First-principles data

When CdHg₂MnS₄ (Cm, No. 8) is calculated with DFT-PBEsol (remark: not the ground state), the average volume per atom is 23.9 A^3/atom.

We ran DFT-HSE06 on Y2TaNbPb2 (P-4m2) and found that its average volume per atom is 24.3 A^3/atom.

When In₅NP₄ (R3m, No. 160) (ε_[0001] = -1.5%, uniaxial) is calculated with DFT-r2SCAN, the average volume per atom is 23.5 A^3/atom.

We ran DFT-r2SCAN on TlPbI₃ (I4/mcm, No. 140) and found that its average volume per atom is 46.3 A^3/atom. Experimentally, TlPbI3 (Cmcm) has a volume of 40.81 Å³/atom (diffraction).

We ran SG4 on Ti₆LiZn₂Sn₃ (C2/m, No. 12) and found that its average volume per atom is 16.8 A^3/atom.

When Zn₂Sb₃As (P2₁/c, No. 14) is calculated with DFT-r2SCAN, the average volume per atom is 28.8 A^3/atom.

When YVOSe2 (C2/m) is calculated with HISS, the average volume per atom is 18.0 A^3/atom.

We ran PET-OMat-S (machine-learned potential) on V₂Cu (P-3m1, No. 164) and found that its average volume per atom is 13.0 A^3/atom.

When BaScAlO₄ (Imma, No. 74) is calculated with DFT-r2SCAN, the average volume per atom is 13.6 A^3/atom.

When In₅GaP₆ (P3m1, No. 156) (+2% biaxial strain parallel to (0001)) is calculated with DFT-PBEsol, the average volume per atom is 25.3 A^3/atom.

We ran DFT-PBEsol on Li₂TaNbO₆ (Amm2, No. 38) (-0.5% biaxial strain parallel to (001)) and found that its average volume per atom is 13.9 A^3/atom.

When ZrTaAu₈ (Cmmm, No. 65) is calculated with SOGGA, the average volume per atom is 17.2 A^3/atom.